Q: What does r²SCAN give for In2IrNi (space group P4/mmm, tetragonal)?
A: The computed band gap with spin-orbit coupling is 0.00 eV.

Task: estimate the r²SCAN result for Ag2Au4Ba3Mg2 (space group P-3m1, trigonal).
Answer: computed band gap with spin-orbit coupling 0.00 eV

Task: estimate the HSE result for a random solid solution of LiNb0.25Ta0.75O3 (space group R3c, rhombohedral).
Answer: computed band gap with spin-orbit coupling 5.13 eV, computed least direct gap 5.19 eV, computed gap bowing 0.93 eV and bowing with spin-orbit coupling 0.70 eV
As measured, undoped LiNb0.25Ta0.75O3 (alloy, R3c) has a band gap of 4.18 eV (diffuse reflectance).

Task: estimate the HSE result for CuOSSn (space group P4/nmm, tetragonal).
Answer: computed band gap with spin-orbit coupling 0.00 eV

Q: What does r²SCAN give for B4Ca2Co2Ir3 (space group Fmmm, orthorhombic)?
A: The computed band gap with spin-orbit coupling is 0.00 eV.

Task: estimate the HSE result for a random solid solution of InAlSb (In content 88.9%) (space group F-43m, cubic).
Answer: computed band gap with spin-orbit coupling 0.35 eV, computed gap bowing 0.16 eV and bowing with spin-orbit coupling 0.04 eV